DFT results

r2SCAN+rVV10 gives magnesium telluride (R-3m) a calculated least direct gap of 2.20 eV. In experiments on MgTe (F-43m), the band gap is 3.6 eV.
DFT (r2SCAN) gives T2-MgAl2C2 (remark: without LO-TO splitting) a highest zone-center phonon frequency of 659 cm⁻¹.
MEAM (force field) gives VNi (P4/mmm) (uniaxial strain ε = +0.5% along [001]) a volume of 12 Å³ per atom.
r2SCAN+U gives AgCoF5 (C2/m) a largest spin moment within a sphere of 3.05 μB.
r2SCAN with HSE06 band edges predicts that Se on P's site in MnP4 (Cc) (site 4a at 0.2 0.25 0.44) (remark: further charges may be stable) has a transition level above valence band (+1/0) of 1.15 eV and a transition level below conduction band (+1/0) of 0.57 eV.
rMS-RPBEl gives KNaTeBr2Cl4 (C2) (remark: doubtful) a hole mass (harmonic mean over directions) of 5.973 m_e.
r2SCAN+rVV10 predicts that BeCl2·4H2O (P21/c) has a nearest neighbours (O–H) of 0.98 Å, a nearest neighbours (Be–O) of 1.61 Å and a nearest neighbours (H–Cl) of 1.99 Å.
r2SCAN+U+rVV10 predicts that Co(H2SeO3)2Cl2·2H2O (P21/c) has a hole mass (at 5° from [101]) of 11 m_e and a hole mass (at 7° from [10−1]) of 23 m_e.
r2SCAN+rVV10 predicts that LaBiOSe2 (P4/nmm) has a quadrupole coupling size (Bi) of 458 MHz, a highest NQR line (Bi) of 76.3 MHz, a field gradient Vzz (O) of 0.64 ×10²¹ V/m², a field gradient's asymmetry (O) of 0.00, a quadrupole coupling size (O) of 0.397 MHz and a highest NQR line (O) of 0.119 MHz.
r2SCAN+rVV10 predicts that Pa-3 MgTe2(100) on Fm-3m PbSe(100) has a work of separation of 0.34 J/m², a shortest distance across of 3.24 Å and an interface dipole of 0.13 eV.
DFT (r2SCAN) gives Mg2Zn3Ga (Cm) an elastic constant (C46) of 12.5 GPa.
r2SCAN+U predicts that Cu5(AsO4)3 (C2/c) has a formation energy of -1.1 eV per atom.
DFT (r2SCAN) gives Sr2Pt4P3 (I-4m2) a unscreened plasma energy of free electrons of 3.02 eV, a least unscreened plasma energy over polarisations of 1.71 eV, a sunlight absorbed by an opaque piece of 51 %, a daylight through a 10 nm film of 35 % and a mean interband ε2 from 800 to 2500 nm of 21.
DFT (r2SCAN) predicts that RaHgF4 (C2/c) has a formation energy of -2.8 eV per atom.
DFT (r2SCAN) gives a chemically disordered alloy of Mn5Si2.25Ge0.75 (P63/mcm) a mixing energy of 4.7 meV/atom, an interaction parameter of 0.066 eV per shared site, a net spin moment of 1.78 μB/atom, a density of 6.28 g/cm³ and a volume above Vegard's law of -0.1 %.
DFT (r2SCAN) predicts that Ti2AlN on ZnO(000-1) has an interface energy of -4.81 J/m².